Calculated properties

CaFe2P2 in I4/mmm, (101) face, top layer P, then Fe by r2SCAN meta-GGA -> work function 4.74 eV
BaAgTeF in P4/nmm, Ag vacancy defect by r2SCAN+rVV10 with HSE06 band edges -> (0/-) charge transition level above the VBM 0.07 eV, (0/-) charge transition level below the CBM 2.45 eV
Ho2Al3Si2 in C2/m, (11-2) face, top layer Si, then Ho2Al3 by r2SCAN meta-GGA -> direction-averaged surface stress (tensile positive) 0.9 N/m
C6H10INO2 in P-1 by rVV10 (remark: doubtful: the cell isn't fully relaxed) -> V/N 9.9 Å³ per atom; vs measured: volume 10.57 Å³/atom (293 K, diffraction)
CuNb in Pm-3m by PET-OMat-S (machine-learned potential) -> V/N 15.3 Å³ per atom
MgIr2Sn2 in Pmmn by HSE06 hybrid DFT -> calculated Eg 0.00 eV
YZnPO in R-3m, n-type conduction by HSE06+SOC -> Seebeck coefficient at 600 K and a carrier concentration of 1e+18 cm⁻³ -686 μV/K, Seebeck coefficient at 600 K and a carrier concentration of 1e+19 cm⁻³ -488 μV/K, Seebeck coefficient at 600 K and a carrier concentration of 1e+20 cm⁻³ -295 μV/K, Seebeck coefficient at 600 K and a carrier concentration of 1e+21 cm⁻³ -119 μV/K
Ca2MgPd4Sn3 in P-4m2 by r2SCAN meta-GGA -> enthalpy of formation -0.71 eV/atom
PdPt4Au in P4/mmm by r2SCAN meta-GGA -> plasma frequency 6.15 eV, rms band velocity at the Fermi level 4.17 ×10⁵ m/s, ρ0λ product 6.67 ×10⁻¹⁶ Ω m², minimum plasma energy ħω_p 5.46 eV, ωp,max 6.47 eV, product of bulk resistivity and mean free path (ρ0λ) along the optimal axis 5.96 ×10⁻¹⁶ Ω m²
amorphous Zr62W38 by r2SCAN meta-GGA (remark: a learned potential made the glass; this method failed its lab check) -> thermal conductivity at 100 K 2.17 W/mK, thermal conductivity at 150 K 3.08 W/mK, thermal conductivity at 200 K 3.97 W/mK, thermal conductivity at 250 K 4.85 W/mK, thermal conductivity at 400 K 7.50 W/mK, thermal conductivity at 500 K 9.30 W/mK
Ag2AuGa in P4/mmm by r2SCAN meta-GGA -> N(EF) with SOC 0.30 per eV per atom
WCoB in Pnma by r2SCAN+SOC (remark: The undoped crystal's own electrons and holes change the coefficient by 10 μV/K or more up to 10²¹ per cm³ at 300 K, up to 10²¹ at 600 K and up to 10²¹ at 900 K, and the second set's often at heavier doping and lower temperature too. Those values, of which some even have their sign reversed, hang on the overlap, and on giving electrons and holes the same relaxation time. r2SCAN can close a real gap. HSE06 gives these bands no gap) -> undoped a-axis Seebeck coefficient at 300 K -11 μV/K, undoped a-axis Seebeck coefficient at 600 K -18 μV/K, undoped a-axis Seebeck coefficient at 900 K -20 μV/K, intrinsic Sbb(300 K) -10 μV/K, intrinsic Sbb(600 K) -16 μV/K, intrinsic Sbb(900 K) -17 μV/K
Sr2CuAuIn4 in Amm2 by HSE06 hybrid DFT (remark: doubtful) -> near-Fermi-level density of states (DOS, window half-width ≈ 0.2 eV) 0.285 states/eV per atom
Ca2ZrS4 in Pbam, at a temperature of 300 K by r2SCAN meta-GGA -> frequency ω at which the normalized cumulative κL reaches 50% 59 cm-1, frequency ω at which the normalized cumulative κL reaches 90% 186 cm-1
MgZr4Cu in P4/mmm by r2SCAN-L -> near-Fermi-level density of states (DOS, window half-width ≈ 0.4 eV) 0.849 states/eV per atom
C12H25Cl3CuN4 in R3 by r2SCAN+rVV10 -> magnetic moment 0.02 μB/atom